B2 CuY; PET-OMAD-S (machine-learned potential); mean linear thermal expansivity at 300 K: 14.40 ppm/K; Grüneisen coefficient at a temperature of 300 K: 1.554; Cp (300 K): 49.60 J/(mol K); entropy at 298.15 K: 85.06 J/(mol K)
rock-salt CaSe; PET-OMAD-S (machine-learned potential); mean linear thermal expansivity at 300 K: 15.12 ppm/K; Grüneisen coefficient at a temperature of 300 K: 1.403; Cp (300 K): 48.56 J/(mol K); entropy at 298.15 K: 70.68 J/(mol K); vs measured: heat capacity 48.1 J/(mol K) (B1, 298.15 K), standard entropy 69.9 J/(mol K) (B1, 298 K)
KF in Fm-3m; PET-OMAD-S (machine-learned potential); mean linear thermal expansivity at 300 K: 38.22 ppm/K; Grüneisen coefficient at a temperature of 300 K: 1.715; Cp (300 K): 50.20 J/(mol K); entropy at 298.15 K: 68.34 J/(mol K); vs measured: linear thermal expansion coefficient 31.2 10⁻⁶/K (rocksalt, 293 K), Grüneisen parameter 1.45 (298.15 K, thermodynamic), heat capacity 49.04 J/(mol K) (298 K), standard entropy 66.57 J/(mol K) (298 K)
Ag in Fm-3m; GGA-PBEsol; mean linear thermal expansivity at 300 K: 16.63 ppm/K; Grüneisen coefficient at a temperature of 300 K: 2.454; Cp (300 K): 25.32 J/(mol K); entropy at 298.15 K: 41.29 J/(mol K); vs measured: linear thermal expansion coefficient 19.5 10⁻⁶/K, Grüneisen parameter 2.36, heat capacity 25.2 J/(mol K) (293 K, purest), standard entropy 42.55 J/(mol K) (native silver, 298 K)
rock-salt RbF in Fm-3m; GGA-PBE; mean linear thermal expansivity at 300 K: 38.30 ppm/K; Grüneisen coefficient at a temperature of 300 K: 1.700; Cp (300 K): 51.14 J/(mol K); entropy at 298.15 K: 83.28 J/(mol K); vs measured: linear thermal expansion coefficient 27 10⁻⁶/K (rock-salt), Grüneisen parameter 1.41 (298.15 K, thermodynamic), heat capacity 50.5 J/(mol K) (298 K), standard entropy 75 J/(mol K) (cubic, 298 K)
rock-salt NaF; GGA-PBE; mean linear thermal expansivity at 300 K: 33.73 ppm/K; Grüneisen coefficient at a temperature of 300 K: 1.588; Cp (300 K): 47.70 J/(mol K); entropy at 298.15 K: 52.96 J/(mol K); vs measured: linear thermal expansion coefficient 36 10⁻⁶/K (293 K), Grüneisen parameter 1.51 (298 K), heat capacity 49.2 J/(mol K), standard entropy 51.5 J/(mol K) (298.15 K)
Cr in Im-3m; GGA-PBEsol; mean linear thermal expansivity at 300 K: 6.313 ppm/K; Grüneisen coefficient at a temperature of 300 K: 1.614; Cp (300 K): 22.54 J/(mol K); entropy at 298.15 K: 22.11 J/(mol K); vs measured: linear thermal expansion coefficient 6.2 10⁻⁶/K (bcc, 293 K), Grüneisen parameter 1.19, heat capacity 23.9 J/(mol K) (bcc, 298 K), standard entropy 23.8 J/(mol K) (298.15 K, evaluated compilation)
B2 RuSi; GGA-PBEsol; mean linear thermal expansivity at 300 K: 7.835 ppm/K; Grüneisen coefficient at a temperature of 300 K: 2.188; Cp (300 K): 44.74 J/(mol K); entropy at 298.15 K: 46.58 J/(mol K)
AgGaTe2 in I-42d; GGA-PBEsol; mean linear thermal expansivity at 300 K: 6.487 ppm/K; Grüneisen coefficient at a temperature of 300 K: 0.712; Cp (300 K): 96.96 J/(mol K); entropy at 298.15 K: 177.36 J/(mol K); vs measured: linear thermal expansion coefficient 9.12 10⁻⁶/K (chalcopyrite, 301 K, average over axes, X-ray powder diffraction), standard entropy 186.8 J/(mol K) (298 K, EMF)
rock-salt HfC; GGA-PBEsol; mean linear thermal expansivity at 300 K: 5.274 ppm/K; Grüneisen coefficient at a temperature of 300 K: 1.578; Cp (300 K): 37.92 J/(mol K); entropy at 298.15 K: 39.16 J/(mol K); vs measured: linear thermal expansion coefficient 6.73 10⁻⁶/K (face-centred cubic), heat capacity 34.43 J/(mol K) (298 K), standard entropy 9.85 cal/(mol K) (298 K)
rock-salt SrS in Fm-3m; LDA; mean linear thermal expansivity at 300 K: 12.23 ppm/K; Grüneisen coefficient at a temperature of 300 K: 1.414; Cp (300 K): 47.80 J/(mol K); entropy at 298.15 K: 66.04 J/(mol K); vs measured: linear thermal expansion coefficient 14 10⁻⁶/K (rock salt, 298 K), heat capacity 49 J/(mol K), standard entropy 68.2 J/(mol K) (cubic, 298 K)
ZrTiC2 in P4/mmm; GGA-PBEsol; mean linear thermal expansivity at 300 K: 6.259 ppm/K; Grüneisen coefficient at a temperature of 300 K: 1.711; Cp (300 K): 74.08 J/(mol K); entropy at 298.15 K: 60.12 J/(mol K)